According to r2SCAN, OsLaSi₃ (I4mm) has an E_form of -0.67 eV atom⁻¹.
According to r2SCAN, Pd₃PbNa₄O₈ (C2/m) has an oxygen 2p occupation number per atom of 5.0 and an O 2p-band center vs. VBM (occupied states) of -3.26 eV.
According to r2SCAN, Pt₉FeCr₂ (P4/mmm) has a lattice constant a of 3.891 Å, a lattice constant c of 11.70 Å, a ρ of 17.95 g/cc and a mean NN distance of 2.739 Å.
At the r2SCAN level, In₅ZnMg₄ (P1̄) shows an interband ε2 at 3 eV of 5.5 and an interband ε2 at 5 eV of 1.1.
At the r²SCAN+rVV10 with HSE06 band edges level, a Hᵢ center in CaAl2Si2-type Cd₂BaAs₂ (in the growth that favours it most) shows a defect formation energy at the valence band maximum (q = +1) of 1.09 eV and a defect formation energy at the valence band maximum (q = -1) of 2.16 eV.
At the vdW-DF-cx level, the (100) surface of Ga₂IrRuLa (I4̄m2) (8.7 Å film) (remark: doubtful: it includes the strain energy of another functional's geometry) shows a surface energy γ of 1.95 J m⁻².
According to r²SCAN+rVV10, Sr₃Si₂As₄ (C2/c) has a vibrational free energy at 50 K of 32 meV atom⁻¹, a vibrational free energy at 100 K of 28 meV atom⁻¹, a vibrational free energy at 200 K of 7 meV atom⁻¹, a vibrational free energy at 298 K of -23 meV atom⁻¹, a vibrational free energy at 600 K of -160 meV atom⁻¹ and a vibrational free energy at 1000 K of -401 meV atom⁻¹.
At the r²SCAN shifted to the HSE06 gap level, antiperovskite Na₃OI shows an E_onset (direct absorption, α = 10/μm) of 4.95 eV, an absorption coefficient at 589 nm from direct transitions of 0.00 per μm and an ideal solar cell efficiency for a 0.5 μm thick absorber with direct absorption only of 1.2 %.
At the r2SCAN level, Cu₂Pd₅Hf (I4/mmm) shows a modulus of the copper nuclear quadrupole coupling e²Qq/h of 0.691 MHz and a maximum copper nuclear quadrupole resonance (NQR) frequency of 0.346 MHz.
At the r²SCAN+rVV10 level, C₁₀H₁₀O₄ (P1̄) shows an electron effective mass at 4° from the a axis of 2.1 m_0 and an effective mass of electrons at an angle of 12° to the normal of the ab plane of 3.8 m_0.
According to r2SCAN, Ga₈Au₂Pd (C2/m) has a Pd-4d N(EF) per eV per Pd atom of 0.15, an Au-5d N(EF) per eV per Au atom of 0.093, a Ga-4s N(EF) per eV per Ga atom of 0.097 and a Ga-4p N(EF) per eV per Ga atom of 0.26.
According to PET-MAD-S 1.6 (machine-learned potential), SnAu₂Te₃ (Cmc2₁) (remark: without LO-TO splitting) has a highest Γ-point phonon frequency of 173 cm-1.
At the r²SCAN+rVV10 level, Ga2GeAt6 (R3) shows an EFG tensor eigenvalue Vzz for Ge of -0.141 ×10²¹ V/m², a (Vxx − Vyy)/Vzz at the Ge site of 0.00, a modulus of the germanium nuclear quadrupole coupling e²Qq/h of 0.666 MHz and a maximum germanium nuclear quadrupole resonance (NQR) frequency of 0.111 MHz.
Experimentally, HgSe (F-43m) has a shear modulus of 14.8 GPa (isotropic average of measured elastic constants), a Poisson's ratio of 0.361 (isotropic average of measured elastic constants), a C11 of 62.2 GPa (ultrasonic wave velocities) and a C12 of 51 GPa (single crystal). At the r²SCAN+D4 level, zinc-blende mercury selenide (F4̄3m) shows a polycrystalline shear modulus G of 13.2 GPa, an aggregate Young's modulus of 36.6 GPa, a ν (polycrystalline) of 0.382, a C11 of 60.9 GPa, a C12 of 47.4 GPa and a C13 of 47.4 GPa.
According to r2SCAN, TaMg₂AcN₄ (Pmn2₁) has a nitrogen 2p occupation number per atom of 4.4 and a N 2p-band center vs. VBM (occupied states) of -1.85 eV.
According to MACE-MPA-0 (machine-learned potential), Zn₂Pd₃Ti (P4/mmm) has a bulk modulus of 135 GPa.